First-principles data

Task: estimate the r2SCAN result for the (110) surface of marcasite-type RuAs2 (Pnnm) (ending in As over As and 2 Ru).
Answer: average surface stress (fxx + fyy)/2 (positive in tension) 2.2 N/m

Task: estimate the HSE06 result for PbBi2Nb2O9 (Cmc21).
Answer: calculated energy gap 3.43 eV
Experimentally, it has an optical gap of 2.88 eV (at an unstated temperature, by diffuse reflectance, on a powder).

Task: estimate the r2SCAN+rVV10 result for CrTaSe5 (P21/m).
Answer: unscreened plasma frequency 1.33 eV, RMS Fermi velocity 2.75 ×10⁵ m/s, λ × ρ0 83.2 ×10⁻¹⁶ Ω m², minimum unscreened plasma frequency 0.71 eV, maximum plasma frequency 1.91 eV and resistivity–mean free path product along the best axis 44.0 ×10⁻¹⁶ Ω m²

Task: estimate the r2SCAN result for YSc3 (P63/mmc).
Answer: CIELAB lightness L* 78, a* value 1, CIE b* -4 and C* 4